Calculated properties

compound & space group & system & theory & remark & result & lab value \\
\hline
CrTiV2O10 & P-4m2 & - & r²SCAN+rVV10 & - & density-of-states mass of conduction electrons 2.2 m_e; conduction band effective density of states Nc at 300 K 8.1e+19 cm^-3; gap to the next-higher conduction band 0.11 eV; effective mass (holes) 2.3 m_e; valence-band density-of-states effective mass 2.6 m_e; VB effective density of states at 300 K 1.1e+20 cm^-3 & - \\
Cr8Pt & #139 & - & SevenNet-l3i5 (machine-learned potential) & - & lowest zone-center optical phonon frequency (negative if imaginary) 84.09 cm⁻¹ & - \\
Rb2CuGaF6 & Fm-3m & no spin & r²SCAN+U & - & average volume per atom 14.4 Å^3/atom & - \\
Y4C7 & P21/c & holes & r²SCAN+SOC & The undoped crystal's own electrons and holes change the coefficient by 10 μV/K or more up to 10¹⁹ per cm³ at 900 K, and the second set's often at heavier doping and lower temperature too. Those values hang on the gap, and on giving electrons and holes the same relaxation time. r2SCAN usually makes a gap too narrow. HSE06 gives these bands a gap of 1.19 eV & peak τ-scaled power factor σS²/τ at 300 K 6.7 ×10¹⁰ W/(m K² s) & - \\
ScZr2Te4 & #12 & - & r²SCAN+rVV10 & - & scandium 3d density of states at the Fermi energy per eV per scandium atom 0.27; zirconium 4d density of states at the Fermi energy per eV per zirconium atom 1.20; tellurium 5s density of states at the Fermi energy per eV per tellurium atom 0.004; tellurium 5p density of states at the Fermi energy per eV per tellurium atom 0.10 & - \\
Mg3Ta2O8 & C2/c & (001) surface, ending in half a plane of Mg over 2 O, from the bulk band edges & DFT (r2SCAN) & - & surface electron affinity 2.51 eV & - \\
ordered Hf0.25Ti0.75C & #65 & - & PET-OMat-S (machine-learned potential) & - & average volume per atom 10.8 Å^3/atom & - \\
C10H16Cl2Si2 & #14 & - & r²SCAN+rVV10 & - & number of electrons in occupied 3p states per Si atom 1.9; number of electrons in occupied 2p states per C atom 3.4; number of electrons in occupied 1s states per H atom 0.8; DOS-weighted average of E − E_VBM over occupied H 1s states -5.28 eV; number of electrons in occupied 3p states per Cl atom 5.4; DOS-weighted average of E − E_VBM over occupied Cl 3p states -1.85 eV & - \\
Sr2CuZnO2Se2 & #156 & - & DFT (r2SCAN) & - & elastic modulus c11 109 GPa; elastic modulus c12 55.1 GPa; elastic modulus c13 39.2 GPa; elastic modulus c33 85.8 GPa; elastic modulus c44 27.5 GPa; elastic modulus c14 -1.4 GPa & - \\
Li2VOF4 & #9 & - & r²SCAN+U & - & conduction-band effective mass along a 1.0 m_e & - \\
HfSn3O8 & #3 & - & DFT (r2SCAN) & - & cell parameter a 4.794 Å; unit-cell parameter b 5.736 Å; unit-cell edge length c 5.230 Å; D_calc 7.651 g/cm3; avg. NN distance rNN 2.035 Å; lattice parameter β (conventional cell) 90.64 deg & - \\
ThPt2Ge2 & #129 & - & DFT (r2SCAN) & - & average Bader charge of Th 1.96 e; average Bader charge of Pt -1.22 e; average Bader charge of Ge 0.24 e & - \\
La2RhIrIn4 & Amm2 & - & DFT (r2SCAN) & - & ε2^inter(3 eV) 16; ε2^inter(5 eV) 8.6 & - \\
Pd5ZnIn4 & #123 & - & DFT (r2SCAN) & - & volume-normalised absorption cross-section of a small spherical particle in water over 400–700 nm 32 μm²/μm³; volume-normalised absorption cross-section of a small spherical particle in water over 700–1350 nm 2.2 μm²/μm³ & - \\
NdCoC2 & #9 & - & DFT (r2SCAN) & - & formation energy per atom -0.31 eV atom⁻¹ & - \\
YPt2Zn2 & #139 & - & DFT (r2SCAN) & - & yttrium 4d density of states at the Fermi energy per eV per yttrium atom 0.58; platinum 5d density of states at the Fermi energy per eV per platinum atom 0.17; zinc 3d density of states at the Fermi energy per eV per zinc atom 0.008 & - \\
PdCuAu6 & #123 & - & DFT (r2SCAN) & - & lightness in the CIE L*a*b* color space 80; a* value 4; CIE b* 6; C* value in CIELAB color space 7 & - \\
ordered chalcopyrite ZnSnP2 & - & - & Slack's formula on r²SCAN's elastic constants & - & Slack-model lattice thermal conductivity κL at 300 K 9.8 W m-1 K-1 & thermal conductivity 4.2 W/(m K) (polycrystal, 300 K, flash thermal diffusivity) \\
amorphous SiO2/predominantly crystalline HfO2 with an oxide layer of 50% carbon and 50% strontium & - & - & DFT (r2SCAN) & a learned potential made the glass & shift in threshold voltage -0.908 V; thickness increase 3.032 Å; energy per cation with respect to the bulk crystalline oxide -0.780 eV & - \\
Pd5In3 & #65 & - & DFT (r2SCAN) & - & shear modulus μ 37.3 GPa; E-modulus 103 GPa; Poisson ratio (ν) 0.38; D_calc 10.9 g/cm3; bulk modulus B 142 GPa; AU 1.2 & - \\
rock-salt YSb & #225 & - & r²SCAN+rVV10 & - & centroid of the Y-projected phonon DOS 134 cm⁻¹; centroid of the Sb-projected phonon DOS 119 cm⁻¹ & - \\
CuHgCr4S8 & #216 & - & DFT (r2SCAN) & - & ε2^inter(3 eV) 8.5; ε2^inter(5 eV) 6.4 & - \\
CaS3 & #41 & -2.25% biaxial (001) strain at constant perpendicular cell length & r²SCAN+D3(BJ)-ATM & - & lowest zone-center optical phonon frequency (negative if imaginary) 28.75 cm⁻¹ & - \\
KAtF2 & #166 & - & DFT (r2SCAN) & - & density-of-states mass of conduction electrons 0.87 m_e; conduction band effective density of states Nc at 300 K 2e+19 cm^-3; gap to the next-higher conduction band 3.04 eV; effective mass (holes) 1.8 m_e; valence-band density-of-states effective mass 4.3 m_e; VB effective density of states at 300 K 2.3e+20 cm^-3 & - \\